Calculated properties

rhombohedral Zr2Sc4LuCsN8 (space group #166) | DFT-r2SCAN | volume: 13.2 Å³/atom
orthorhombic ScGa5N6 (space group #25) | GFN1-xTB (tight binding) | volume: 12.3 Å³/atom
Hf2Ti2SnS10 (space group C2/m), +2.4% biaxial strain in the (100) plane | PET-MAD-S 1.6+D3(BJ) (machine-learned potential) | volume: 21.9 Å³/atom
tetragonal Sn7Ir5 (space group #107) | DFT-r2SCAN | volume: 19.9 Å³/atom
Ta2CrRu5B2 (space group P4/mbm) | DFT-r2SCAN | volume: 12.7 Å³/atom
Ga2O(PO4) (space group P-1) | DFT-r2SCAN | volume: 10.6 Å³/atom
orthorhombic niobium (space group #70) | DFT-r2SCAN | volume: 18.3 Å³/atom [experimental value: Nb (Im-3m): volume 17.98 Å³/atom (diffraction)]
tetragonal Zn2NiCo11Ru2 (space group #139), (001) in-plane biaxial strain of +1% | DFT-PBEsol | volume: 11.0 Å³/atom
trigonal VZrN2 (space group #156), (0001) in-plane biaxial strain of +2% | DFT-PBEsol | volume: 10.3 Å³/atom
hexagonal SnZnCa (space group #194) | r2SCAN+rVV10 | volume: 24.6 Å³/atom [experimental value: SnZnCa (P63mc): volume 23.86 Å³/atom (diffraction)]
orthorhombic In3B2As5 (space group #44) | DFT (LDA) | volume: 20.9 Å³/atom
monoclinic AlBaLiP2 (space group #12) | DFT-r2SCAN | volume: 22.3 Å³/atom
cubic AlIrFeTi (space group #216) | DFT-r2SCAN | volume: 13.1 Å³/atom
orthorhombic ZnLu2Sb (space group #38) | PET-OMAD-S (machine-learned potential) | volume: 23.1 Å³/atom
tetragonal Al2Rh4MnCr (space group #123) | DFT-r2SCAN | volume: 13.6 Å³/atom
tetragonal SnMg2SiN4 (space group #121), -4.5% axial strain in the [100] direction | DFT-PBEsol | volume: 12.0 Å³/atom